Simulation summary

formula	space group	case	measured	theory	remark	computed energy band gap [eV]
BaSr5Si2O10	Fmm2	-3.6% biaxial strain in the (001) plane	-	SOGGA11	-	4.41
orthorhombic YLa3Se4	Cmmm, no. 65	-	-	r2SCAN+rVV10	-	0.00
monoclinic PaLaLi2Te4	P2/m, no. 10	-	-	hybrid DFT (HSE06)	-	0.00
cubic MoCa6O8	Fm-3m, no. 225	-	-	DFT (r2SCAN)	-	0.45
orthorhombic AlSr3N3	Cmce, no. 64	-	-	hybrid DFT (HSE06)	-	2.34
tetragonal Ir4Ba11O24	I4_1/a, no. 88	-	-	hybrid DFT (HSE06)	-	0.94
CaCdPH	P63mc	-	-	hybrid DFT (HSE06)	-	1.89
spinel Cr2ZnSe4	-	-	band gap 1.3 eV (295 K, optical)	HSE06+D3	D3 may have made this false	1.04
C18H14O3	P-1	-	-	hybrid DFT (HSE06)	-	1.84
Ta2Co2GeSi	Pmc21	-	-	r2SCAN+rVV10	-	0.00
chalcopyrite-type SnZnSb2	-	-	band gap 0.4 eV (chalcopyrite)	hybrid DFT (HSE06)	-	0.48
tetragonal In2ScYN4	I-4m2, no. 119	in the unit cell of YScGa2N4	-	r2SCANh	-	2.50
layered antiperovskite Li7O2Br3	-	-	-	an optimally tuned hybrid with spin-orbit coupling	-	7.23
RbLiTcCl6	P-31c	-	-	r2SCAN+rVV10	-	2.13
cubic AlBa3O	Pm-3m, no. 221	in the unit cell of Ba3InO	-	DFT (r2SCAN)	-	0.00
monoclinic Li2KPO3S	Cm, no. 8	-	-	hybrid DFT (HSE06)	-	6.09
orthorhombic Mg3Sr2	Cmce, no. 64	-	-	DFT (r2SCAN)	-	0.00
LuWN3	Pm	-	-	EV93	-	0.87
rhombohedral SnSb3	R-3m, no. 166	+1% uniaxial deformation along [11-20]	-	DFT-LDA	-	0.00
cubic ordered CdSe0.25S0.75	P-43m, no. 215	-	-	r2SCAN+rVV10	-	1.36
orthorhombic VWTa2S8	Pmm2, no. 25	-	-	rVV10	-	0.00
hexagonal MoS2	P-6m2, no. 187	at 2 GPa	-	GW (G0W0@PBEsol)	-	1.24
orthorhombic V3WO8	Cmmm, no. 65	ε_biax = +1% in the (001) plane	-	DFT (PBEsol)	-	0.00
orthorhombic CaAl2Si2O7(OH)2·H2O	Pna2_1, no. 33	-	-	DFT (r2SCAN)	-	6.02